Computed values

Ba$_3$CoSb$_2$O$_9$ (P$\bar{3}$m1, #164) by r2SCAN+U -> pressure derivative of the band gap 17.8 meV/GPa, calculated dE_g/d ln V -2.48 eV, calculated hydrostatic deformation potential of the lowest direct gap (dE/d ln V) -2.47 eV, log-log slope of magnetic moment versus volume 0.02, inverse volume compressibility 140 GPa
Sc$_2$Pt$_2$SbAs (Pm, #6) by DFT-r2SCAN -> pressure derivative of the band gap 52.1 meV/GPa, calculated dE_g/d ln V -6.54 eV, calculated hydrostatic deformation potential of the lowest direct gap (dE/d ln V) -6.54 eV, inverse volume compressibility 126 GPa
RbLiThTe$_3$ (Cmcm, #63) by r2SCAN+rVV10 -> pressure derivative of the band gap -130 meV/GPa, calculated dE_g/d ln V 2.82 eV, calculated hydrostatic deformation potential of the lowest direct gap (dE/d ln V) 1.81 eV, inverse volume compressibility 21.6 GPa
MnTa$_2$O$_6$ (P4$_2$/mnm, #136) by r2SCAN+U -> pressure derivative of the band gap -29.0 meV/GPa, calculated dE_g/d ln V 5.65 eV, calculated hydrostatic deformation potential of the lowest direct gap (dE/d ln V) 5.65 eV, log-log slope of magnetic moment versus volume 0.12, inverse volume compressibility 195 GPa
Ta$_3$Mo(PO$_4$)$_6$ (R3, #146) by r2SCAN+U -> pressure derivative of the band gap 20.0 meV/GPa, calculated dE_g/d ln V -1.25 eV, calculated hydrostatic deformation potential of the lowest direct gap (dE/d ln V) -1.20 eV, log-log slope of magnetic moment versus volume -0.02, inverse volume compressibility 62.6 GPa
KScS$_2$ (R$\bar{3}$m, #166) by DFT-r2SCAN -> pressure derivative of the band gap -32.2 meV/GPa, calculated dE_g/d ln V 1.72 eV, calculated hydrostatic deformation potential of the lowest direct gap (dE/d ln V) -0.45 eV, inverse volume compressibility 53.6 GPa
Fr2KBiF6 (Fm-3m) by DFT-r2SCAN -> pressure derivative of the band gap 14.4 meV/GPa, calculated dE_g/d ln V -0.47 eV, calculated hydrostatic deformation potential of the lowest direct gap (dE/d ln V) -0.96 eV, inverse volume compressibility 32.3 GPa
SrAl2O4 (P21) by DFT-r2SCAN -> pressure derivative of the band gap 67.5 meV/GPa, calculated dE_g/d ln V -5.76 eV, calculated hydrostatic deformation potential of the lowest direct gap (dE/d ln V) -5.08 eV, inverse volume compressibility 85.3 GPa
C$_{12}$H$_{16}$BN$_6$NaS$_3$ (P$\bar{1}$, #2) by r2SCAN+rVV10 -> pressure derivative of the band gap -91.9 meV/GPa, calculated dE_g/d ln V 1.12 eV, calculated hydrostatic deformation potential of the lowest direct gap (dE/d ln V) 0.98 eV, inverse volume compressibility 12.2 GPa
C$_{10}$H$_{10}$N$_4$O (Cc, #9) by r2SCAN+rVV10 -> pressure derivative of the band gap 17.7 meV/GPa, calculated dE_g/d ln V -0.25 eV, calculated hydrostatic deformation potential of the lowest direct gap (dE/d ln V) -0.25 eV, inverse volume compressibility 14.0 GPa
FeI2 (C2/m) by r2SCAN+U+rVV10 -> pressure derivative of the band gap -51.6 meV/GPa, calculated dE_g/d ln V 0.96 eV, calculated hydrostatic deformation potential of the lowest direct gap (dE/d ln V) -0.22 eV, log-log slope of magnetic moment versus volume 0.05, inverse volume compressibility 18.6 GPa; vs measured: FeI2 (P-3m1): pressure slope of the gap -90 meV/GPa (single crystal, 298 K, charge-transfer gap, linear fit under pressure, near-IR absorption edge)
SrS$_3$ (Aea2, #41) by r2SCAN+rVV10 -> pressure derivative of the band gap -36.5 meV/GPa, calculated dE_g/d ln V 1.31 eV, calculated hydrostatic deformation potential of the lowest direct gap (dE/d ln V) 1.31 eV, inverse volume compressibility 36.0 GPa
BaHgO$_2$ (R$\bar{3}$m, #166) by DFT-r2SCAN -> pressure derivative of the band gap 20.4 meV/GPa, calculated dE_g/d ln V -0.96 eV, calculated hydrostatic deformation potential of the lowest direct gap (dE/d ln V) 1.13 eV, inverse volume compressibility 47.2 GPa
As$_2$Te$_2$O$_9$ (Cc, #9) by DFT-r2SCAN -> pressure derivative of the band gap 99.1 meV/GPa, calculated dE_g/d ln V -4.85 eV, calculated hydrostatic deformation potential of the lowest direct gap (dE/d ln V) -3.97 eV, inverse volume compressibility 48.9 GPa
Ti2V(PO4)3 (R-3c) by r2SCAN+U -> pressure derivative of the band gap -3.2 meV/GPa, calculated dE_g/d ln V 0.46 eV, calculated hydrostatic deformation potential of the lowest direct gap (dE/d ln V) 0.51 eV, log-log slope of magnetic moment versus volume 0.38, inverse volume compressibility 143 GPa
CuCrS$_2$ (R3m, #160) by DFT-r2SCAN -> pressure derivative of the band gap 0.9 meV/GPa, calculated dE_g/d ln V -0.08 eV, calculated hydrostatic deformation potential of the lowest direct gap (dE/d ln V) -1.64 eV, log-log slope of magnetic moment versus volume 0.48, inverse volume compressibility 99.5 GPa
BiInO$_3$ (Pnma, #62) by DFT-r2SCAN -> pressure derivative of the band gap 30.6 meV/GPa, calculated dE_g/d ln V -4.54 eV, calculated hydrostatic deformation potential of the lowest direct gap (dE/d ln V) -4.79 eV, inverse volume compressibility 148 GPa
Sb$_2$S$_3$ (C2/m, #12) by r2SCAN+rVV10 -> pressure derivative of the band gap -379 meV/GPa, calculated dE_g/d ln V 2.71 eV, calculated hydrostatic deformation potential of the lowest direct gap (dE/d ln V) 2.71 eV, inverse volume compressibility 7.1 GPa; vs measured: Sb2S3 (Pnma): pressure slope of the gap -70 meV/GPa, bulk modulus 27.2 GPa (300 K, synchrotron powder XRD)
MgV4S8 (P-1) by DFT-r2SCAN -> pressure derivative of the band gap -4.5 meV/GPa, calculated dE_g/d ln V 0.24 eV, calculated hydrostatic deformation potential of the lowest direct gap (dE/d ln V) -0.01 eV, log-log slope of magnetic moment versus volume 0.32, inverse volume compressibility 54.1 GPa
Na$_3$Nd(BO$_3$)$_2$ (P2$_1$/c, #14) by DFT-r2SCAN (remark: 4f levels left out) -> pressure derivative of the band gap 83.5 meV/GPa, calculated dE_g/d ln V -5.52 eV, calculated hydrostatic deformation potential of the lowest direct gap (dE/d ln V) -5.52 eV, inverse volume compressibility 66.1 GPa
Sn2SiS4 (P21/m) by r2SCAN+rVV10 -> pressure derivative of the band gap -107 meV/GPa, calculated dE_g/d ln V 2.38 eV, inverse volume compressibility 22.2 GPa
KCd(NO$_2$)$_3$ (R3, #146) by DFT-r2SCAN -> pressure derivative of the band gap -50.4 meV/GPa, calculated dE_g/d ln V 1.78 eV, calculated hydrostatic deformation potential of the lowest direct gap (dE/d ln V) 1.77 eV, inverse volume compressibility 35.3 GPa
BaAg$_2$Se$_2$ (I4/mmm, #139) by r2SCAN+rVV10 -> pressure derivative of the band gap 36.3 meV/GPa, calculated dE_g/d ln V -2.05 eV, calculated hydrostatic deformation potential of the lowest direct gap (dE/d ln V) -2.54 eV, inverse volume compressibility 56.5 GPa
TiGeVO$_6$ (P4$_2$nm, #102) by r2SCAN+U -> pressure derivative of the band gap 0.5 meV/GPa, calculated dE_g/d ln V -0.12 eV, calculated hydrostatic deformation potential of the lowest direct gap (dE/d ln V) -0.12 eV, log-log slope of magnetic moment versus volume 0.55, inverse volume compressibility 247 GPa
Ca3AlN3 (Cmce) by DFT-r2SCAN -> pressure derivative of the band gap 7.2 meV/GPa, calculated dE_g/d ln V -0.77 eV, calculated hydrostatic deformation potential of the lowest direct gap (dE/d ln V) -0.78 eV, inverse volume compressibility 108 GPa
Ba$_2$Mg$_2$B$_2$TeO$_{10}$ (Cmce, #64) by DFT-r2SCAN -> pressure derivative of the band gap 41.0 meV/GPa, calculated dE_g/d ln V -4.44 eV, calculated hydrostatic deformation potential of the lowest direct gap (dE/d ln V) -4.50 eV, inverse volume compressibility 108 GPa
Y$_3$ZrO$_6$ (R$\bar{3}$, #148) by DFT-r2SCAN -> pressure derivative of the band gap -5.0 meV/GPa, calculated dE_g/d ln V 0.76 eV, calculated hydrostatic deformation potential of the lowest direct gap (dE/d ln V) -0.19 eV, inverse volume compressibility 153 GPa
FeIn(BO$_3$)$_2$ (R$\bar{3}$, #148) by r2SCAN+U -> pressure derivative of the band gap 14.8 meV/GPa, calculated dE_g/d ln V -2.64 eV, calculated hydrostatic deformation potential of the lowest direct gap (dE/d ln V) -2.33 eV, log-log slope of magnetic moment versus volume 0.01, inverse volume compressibility 178 GPa
CsCuAlF$_6$ (Pnma, #62) by DFT-r2SCAN -> pressure derivative of the band gap 21.4 meV/GPa, calculated dE_g/d ln V -1.07 eV, calculated hydrostatic deformation potential of the lowest direct gap (dE/d ln V) -1.07 eV, log-log slope of magnetic moment versus volume -0.05, inverse volume compressibility 50.0 GPa
PbTiO$_3$ (C2/m, #12) by r2SCAN+rVV10 -> pressure derivative of the band gap 3.9 meV/GPa, calculated dE_g/d ln V -0.27 eV, calculated hydrostatic deformation potential of the lowest direct gap (dE/d ln V) 3.94 eV, inverse volume compressibility 70.6 GPa; vs measured: PbTiO3 (tetragonal perovskite, P4mm): bulk modulus 82.4 GPa (powder, 298 K, Birch-Murnaghan fit, K0' fixed at 4, diamond-anvil X-ray diffraction)
TeS$_2$ (R$\bar{3}$m, #166) by r2SCAN+rVV10 -> pressure derivative of the band gap -31.1 meV/GPa, calculated dE_g/d ln V 0.82 eV, calculated hydrostatic deformation potential of the lowest direct gap (dE/d ln V) 3.37 eV, inverse volume compressibility 26.5 GPa
Bi$_2$FeCrO$_6$ (R3, #146) by r2SCAN+U -> pressure derivative of the band gap -13.3 meV/GPa, calculated dE_g/d ln V 1.60 eV, calculated hydrostatic deformation potential of the lowest direct gap (dE/d ln V) 2.48 eV, log-log slope of magnetic moment versus volume 0.16, inverse volume compressibility 120 GPa